First-principles data

Crystal	Symmetry	Theory	Result	measured
barium arsenide (BaAs)	No. 187	GGA-PBEsol	wavenumber of the lowest-lying optical phonon at the Brillouin zone centre (negative if imaginary) 83.18 cm-1; directionally averaged linear coefficient of thermal expansion (CTE) at 300 K 11.60 ppm/°C; linear thermal expansivity normal to the c-axis at 300 K 10.41 ppm/°C; linear thermal expansion coefficient parallel to the c axis at 300 K 13.97 ppm/°C; mode-averaged Grüneisen parameter at T = 300 K 0.966; isobaric heat capacity C_p at T = 300 K 49.24 J/(mol K)	-
tantalum boride (Ta3B2)	No. 127	GGA-PBEsol	wavenumber of the lowest-lying optical phonon at the Brillouin zone centre (negative if imaginary) 144.9 cm-1; directionally averaged linear coefficient of thermal expansion (CTE) at 300 K 4.889 ppm/°C; mode-averaged Grüneisen parameter at T = 300 K 1.510; isobaric heat capacity C_p at T = 300 K 101.60 J/(mol K); S at 298.15 K 109.90 J/(mol K)	-
MgAu2Al	Fm-3m	GGA-PBEsol	wavenumber of the lowest-lying optical phonon at the Brillouin zone centre (negative if imaginary) 70.39 cm-1; directionally averaged linear coefficient of thermal expansion (CTE) at 300 K 20.52 ppm/°C; mode-averaged Grüneisen parameter at T = 300 K 2.989; isobaric heat capacity C_p at T = 300 K 100.48 J/(mol K); S at 298.15 K 168.88 J/(mol K)	-
rubidium chloride (RbCl)	No. 194	r²SCAN	wavenumber of the lowest-lying optical phonon at the Brillouin zone centre (negative if imaginary) 65.40 cm-1; directionally averaged linear coefficient of thermal expansion (CTE) at 300 K 35.27 ppm/°C; linear thermal expansivity normal to the c-axis at 300 K 35.52 ppm/°C; linear thermal expansion coefficient parallel to the c axis at 300 K 34.76 ppm/°C; mode-averaged Grüneisen parameter at T = 300 K 1.520; isobaric heat capacity C_p at T = 300 K 51.30 J/(mol K)	RbCl (Fm-3m): linear thermal expansion coefficient = 35.4 10⁻⁶/K (300 K), linear thermal expansion coefficient = 40.2 10⁻⁶/K (295 K, compiled room-temperature measurements), linear thermal expansion coefficient = 36 10⁻⁶/K (300 K), Grüneisen parameter = 1.44, heat capacity = 12.3 cal/(mol K) (298 K)
Ta-W-Ti compound Ta2WTi	No. 216	r²SCAN	wavenumber of the lowest-lying optical phonon at the Brillouin zone centre (negative if imaginary) 109.7 cm-1; directionally averaged linear coefficient of thermal expansion (CTE) at 300 K 7.027 ppm/°C; mode-averaged Grüneisen parameter at T = 300 K 1.762; isobaric heat capacity C_p at T = 300 K 100.60 J/(mol K); S at 298.15 K 155.00 J/(mol K)	-
Ge3P4	P-43m	PET-OMAD-S (machine-learned potential)	wavenumber of the lowest-lying optical phonon at the Brillouin zone centre (negative if imaginary) 99.35 cm-1; directionally averaged linear coefficient of thermal expansion (CTE) at 300 K 14.62 ppm/°C; mode-averaged Grüneisen parameter at T = 300 K 1.441; isobaric heat capacity C_p at T = 300 K 158.13 J/(mol K); S at 298.15 K 194.60 J/(mol K)	-
Au-Ag compound AuAg	No. 59	r²SCAN	wavenumber of the lowest-lying optical phonon at the Brillouin zone centre (negative if imaginary) 50.16 cm-1; directionally averaged linear coefficient of thermal expansion (CTE) at 300 K 18.44 ppm/°C; mode-averaged Grüneisen parameter at T = 300 K 2.989; isobaric heat capacity C_p at T = 300 K 51.78 J/(mol K); S at 298.15 K 93.14 J/(mol K)	Au0.5Ag0.5 (alloy, Fm-3m): linear thermal expansion coefficient = 16.4 10⁻⁶/K (273 to 373 K, weighing in water at several temperatures)
magnesium cadmium sulfide (MgCd2S3)	No. 119	r²SCAN	wavenumber of the lowest-lying optical phonon at the Brillouin zone centre (negative if imaginary) 51.61 cm-1; directionally averaged linear coefficient of thermal expansion (CTE) at 300 K 4.204 ppm/°C; mode-averaged Grüneisen parameter at T = 300 K 0.497; isobaric heat capacity C_p at T = 300 K 136.50 J/(mol K); S at 298.15 K 194.52 J/(mol K)	-
cadmium arsenide (CdAs2)	No. 98	PET-OMAD-S (machine-learned potential)	wavenumber of the lowest-lying optical phonon at the Brillouin zone centre (negative if imaginary) 46.10 cm-1; directionally averaged linear coefficient of thermal expansion (CTE) at 300 K 6.949 ppm/°C; mode-averaged Grüneisen parameter at T = 300 K 0.521; isobaric heat capacity C_p at T = 300 K 71.79 J/(mol K); S at 298.15 K 122.40 J/(mol K)	-
hafnium tantalum nitride (Hf3TaN)	No. 221	PET-OMAD-S (machine-learned potential)	wavenumber of the lowest-lying optical phonon at the Brillouin zone centre (negative if imaginary) 113.3 cm-1; directionally averaged linear coefficient of thermal expansion (CTE) at 300 K 7.399 ppm/°C; mode-averaged Grüneisen parameter at T = 300 K 1.614; isobaric heat capacity C_p at T = 300 K 112.50 J/(mol K); S at 298.15 K 172.75 J/(mol K)	-
Al2 Ge1 Mg1 N4	No. 121	GGA-PBEsol	wavenumber of the lowest-lying optical phonon at the Brillouin zone centre (negative if imaginary) 280.2 cm-1; mean clamped-ion dielectric constant 4.864; directionally averaged linear coefficient of thermal expansion (CTE) at 300 K 3.461 ppm/°C; mode-averaged Grüneisen parameter at T = 300 K 0.772; isobaric heat capacity C_p at T = 300 K 130.48 J/(mol K); S at 298.15 K 99.12 J/(mol K)	-
Ti-Pd-Ag compound Ti6PdAg	No. 200	r²SCAN	wavenumber of the lowest-lying optical phonon at the Brillouin zone centre (negative if imaginary) 129.5 cm-1; directionally averaged linear coefficient of thermal expansion (CTE) at 300 K 9.755 ppm/°C; mode-averaged Grüneisen parameter at T = 300 K 1.639; isobaric heat capacity C_p at T = 300 K 196.32 J/(mol K); S at 298.15 K 254.88 J/(mol K)	-
Hf-Ru-Ir-Ga compound HfRuIrGa	No. 216	GGA-PBEsol	wavenumber of the lowest-lying optical phonon at the Brillouin zone centre (negative if imaginary) 169.7 cm-1; directionally averaged linear coefficient of thermal expansion (CTE) at 300 K 7.106 ppm/°C; mode-averaged Grüneisen parameter at T = 300 K 1.918; isobaric heat capacity C_p at T = 300 K 96.08 J/(mol K); S at 298.15 K 133.04 J/(mol K)	-
Ir-Ga-Al compound Ir2GaAl	No. 123	GGA-PBEsol	wavenumber of the lowest-lying optical phonon at the Brillouin zone centre (negative if imaginary) 91.40 cm-1; directionally averaged linear coefficient of thermal expansion (CTE) at 300 K 8.932 ppm/°C; mode-averaged Grüneisen parameter at T = 300 K 2.339; isobaric heat capacity C_p at T = 300 K 94.88 J/(mol K); S at 298.15 K 127.40 J/(mol K)	-
tetragonal SnP	-	PET-OMAD-S (machine-learned potential)	wavenumber of the lowest-lying optical phonon at the Brillouin zone centre (negative if imaginary) 206.0 cm-1; directionally averaged linear coefficient of thermal expansion (CTE) at 300 K 8.801 ppm/°C; linear thermal expansivity normal to the c-axis at 300 K 22.81 ppm/°C; linear thermal expansion coefficient parallel to the c axis at 300 K -19.21 ppm/°C; mode-averaged Grüneisen parameter at T = 300 K 0.664; isobaric heat capacity C_p at T = 300 K 47.24 J/(mol K)	-
B2 C2 Mg1	No. 58	GGA-PBEsol	wavenumber of the lowest-lying optical phonon at the Brillouin zone centre (negative if imaginary) 146.1 cm-1; directionally averaged linear coefficient of thermal expansion (CTE) at 300 K 7.289 ppm/°C; mode-averaged Grüneisen parameter at T = 300 K 1.117; isobaric heat capacity C_p at T = 300 K 63.85 J/(mol K); S at 298.15 K 45.370 J/(mol K)	-
Sb1 Sc2 Se1	No. 123	PET-OMAD-S (machine-learned potential)	wavenumber of the lowest-lying optical phonon at the Brillouin zone centre (negative if imaginary) 74.12 cm-1; directionally averaged linear coefficient of thermal expansion (CTE) at 300 K 13.53 ppm/°C; linear thermal expansivity normal to the c-axis at 300 K 13.52 ppm/°C; linear thermal expansion coefficient parallel to the c axis at 300 K 13.54 ppm/°C; mode-averaged Grüneisen parameter at T = 300 K 1.804; isobaric heat capacity C_p at T = 300 K 96.56 J/(mol K)	-
As1 Ga1 In2 Sb2	No. 8	GGA-PBEsol	wavenumber of the lowest-lying optical phonon at the Brillouin zone centre (negative if imaginary) 39.94 cm-1; directionally averaged linear coefficient of thermal expansion (CTE) at 300 K 22.26 ppm/°C; mode-averaged Grüneisen parameter at T = 300 K 2.344; isobaric heat capacity C_p at T = 300 K 155.28 J/(mol K); S at 298.15 K 291.06 J/(mol K)	-
alpha-PbF2	Pnma	PET-OMAD-S (machine-learned potential)	wavenumber of the lowest-lying optical phonon at the Brillouin zone centre (negative if imaginary) 22.74 cm-1; directionally averaged linear coefficient of thermal expansion (CTE) at 300 K 24.86 ppm/°C; mode-averaged Grüneisen parameter at T = 300 K 1.404; isobaric heat capacity C_p at T = 300 K 72.93 J/(mol K); S at 298.15 K 112.68 J/(mol K)	heat capacity = 74.01 J/(mol K) (298.15 K, handbook compilation), standard entropy = 110.5 J/(mol K) (orthorhombic); PbF2 (fluorite, Fm-3m): Grüneisen parameter = 2.08 (thermal expansion data); PbF2 (phase not stated): linear thermal expansion coefficient = 29 10⁻⁶/K (298 K)
calcium magnesium silicide (CaMgSi)	No. 62	PET-OMAD-S (machine-learned potential)	wavenumber of the lowest-lying optical phonon at the Brillouin zone centre (negative if imaginary) 123.5 cm-1; directionally averaged linear coefficient of thermal expansion (CTE) at 300 K 15.21 ppm/°C; mode-averaged Grüneisen parameter at T = 300 K 1.326; isobaric heat capacity C_p at T = 300 K 70.20 J/(mol K); S at 298.15 K 84.39 J/(mol K)	-
IrCu	P4/nmm	GGA-PBEsol	wavenumber of the lowest-lying optical phonon at the Brillouin zone centre (negative if imaginary) 121.1 cm-1; directionally averaged linear coefficient of thermal expansion (CTE) at 300 K 8.533 ppm/°C; mode-averaged Grüneisen parameter at T = 300 K 1.953; isobaric heat capacity C_p at T = 300 K 49.00 J/(mol K); S at 298.15 K 67.18 J/(mol K)	-
SrS2	I4/mcm	PET-OMAD-S (machine-learned potential)	wavenumber of the lowest-lying optical phonon at the Brillouin zone centre (negative if imaginary) 42.17 cm-1; directionally averaged linear coefficient of thermal expansion (CTE) at 300 K 11.72 ppm/°C; linear thermal expansivity normal to the c-axis at 300 K 9.747 ppm/°C; linear thermal expansion coefficient parallel to the c axis at 300 K 15.68 ppm/°C; mode-averaged Grüneisen parameter at T = 300 K 1.083; isobaric heat capacity C_p at T = 300 K 69.84 J/(mol K)	-
SrScCuTe3	Cmcm	GGA-PBEsol	wavenumber of the lowest-lying optical phonon at the Brillouin zone centre (negative if imaginary) 38.71 cm-1; directionally averaged linear coefficient of thermal expansion (CTE) at 300 K 16.98 ppm/°C; mode-averaged Grüneisen parameter at T = 300 K 1.527; isobaric heat capacity C_p at T = 300 K 148.68 J/(mol K); S at 298.15 K 258.54 J/(mol K)	-
MgO	P42/mnm	r²SCAN	wavenumber of the lowest-lying optical phonon at the Brillouin zone centre (negative if imaginary) 127.7 cm-1; directionally averaged linear coefficient of thermal expansion (CTE) at 300 K 4.704 ppm/°C; mode-averaged Grüneisen parameter at T = 300 K 0.681; isobaric heat capacity C_p at T = 300 K 35.90 J/(mol K); S at 298.15 K 29.06 J/(mol K)	MgO (Fm-3m): linear thermal expansion coefficient = 13.5 10⁻⁶/K (approximate), standard entropy = 6.4 cal/(mol K) (298 K, low-temperature heat capacity); MgO (periclase, Fm-3m): heat capacity = 37.15 J/(mol K) (298 K); MgO (phase not stated): Grüneisen parameter = 1.54 (thermal Grüneisen parameter)
Ir-Pd compound IrPd	No. 187	GGA-PBEsol	wavenumber of the lowest-lying optical phonon at the Brillouin zone centre (negative if imaginary) 114.3 cm-1; directionally averaged linear coefficient of thermal expansion (CTE) at 300 K 8.515 ppm/°C; linear thermal expansivity normal to the c-axis at 300 K 6.143 ppm/°C; linear thermal expansion coefficient parallel to the c axis at 300 K 13.26 ppm/°C; mode-averaged Grüneisen parameter at T = 300 K 2.564; isobaric heat capacity C_p at T = 300 K 51.14 J/(mol K)	-
Ag1 As2 In3 Te2	No. 115	PET-OMAD-S (machine-learned potential)	wavenumber of the lowest-lying optical phonon at the Brillouin zone centre (negative if imaginary) 33.37 cm-1; directionally averaged linear coefficient of thermal expansion (CTE) at 300 K 7.899 ppm/°C; mode-averaged Grüneisen parameter at T = 300 K 0.849; isobaric heat capacity C_p at T = 300 K 193.76 J/(mol K); S at 298.15 K 347.60 J/(mol K)	-
indium gallium aluminum nitride (InGaAl2N4)	No. 38	GGA-PBEsol	wavenumber of the lowest-lying optical phonon at the Brillouin zone centre (negative if imaginary) 110.3 cm-1; directionally averaged linear coefficient of thermal expansion (CTE) at 300 K 3.683 ppm/°C; mode-averaged Grüneisen parameter at T = 300 K 0.819; isobaric heat capacity C_p at T = 300 K 137.44 J/(mol K); S at 298.15 K 118.80 J/(mol K)	-
calcium gold phosphide (CaAuP)	No. 194	PET-OMAD-S (machine-learned potential)	wavenumber of the lowest-lying optical phonon at the Brillouin zone centre (negative if imaginary) 58.69 cm-1; directionally averaged linear coefficient of thermal expansion (CTE) at 300 K 17.05 ppm/°C; linear thermal expansivity normal to the c-axis at 300 K 11.71 ppm/°C; linear thermal expansion coefficient parallel to the c axis at 300 K 27.73 ppm/°C; mode-averaged Grüneisen parameter at T = 300 K 1.778; isobaric heat capacity C_p at T = 300 K 72.27 J/(mol K)	-
calcium tin selenide (Ca3SnSe4)	No. 65	r²SCAN	wavenumber of the lowest-lying optical phonon at the Brillouin zone centre (negative if imaginary) 55.56 cm-1; directionally averaged linear coefficient of thermal expansion (CTE) at 300 K 16.37 ppm/°C; mode-averaged Grüneisen parameter at T = 300 K 1.720; isobaric heat capacity C_p at T = 300 K 196.96 J/(mol K); S at 298.15 K 305.20 J/(mol K)	-
Be-Zr compound Be5Zr	No. 191	r²SCAN	wavenumber of the lowest-lying optical phonon at the Brillouin zone centre (negative if imaginary) 273.3 cm-1; directionally averaged linear coefficient of thermal expansion (CTE) at 300 K 8.262 ppm/°C; mode-averaged Grüneisen parameter at T = 300 K 1.175; isobaric heat capacity C_p at T = 300 K 103.38 J/(mol K); S at 298.15 K 77.34 J/(mol K)	-
CuAlS2	P-4m2	GGA-PBEsol	wavenumber of the lowest-lying optical phonon at the Brillouin zone centre (negative if imaginary) 99.57 cm-1; directionally averaged linear coefficient of thermal expansion (CTE) at 300 K 5.870 ppm/°C; mode-averaged Grüneisen parameter at T = 300 K 0.812; isobaric heat capacity C_p at T = 300 K 86.92 J/(mol K); S at 298.15 K 106.68 J/(mol K)	-
magnesium beryllium selenide (MgBeSe2)	No. 122	GGA-PBEsol	wavenumber of the lowest-lying optical phonon at the Brillouin zone centre (negative if imaginary) 90.12 cm-1; mean clamped-ion dielectric constant 5.526; directionally averaged linear coefficient of thermal expansion (CTE) at 300 K 5.854 ppm/°C; mode-averaged Grüneisen parameter at T = 300 K 0.630; isobaric heat capacity C_p at T = 300 K 86.56 J/(mol K); S at 298.15 K 111.16 J/(mol K)	-